Q: What unit cell volume has been measured for AgC3O3N3H2 (P21/c, 48 atoms per cell, 123 K, diffraction)?
A: 520.4 Å³.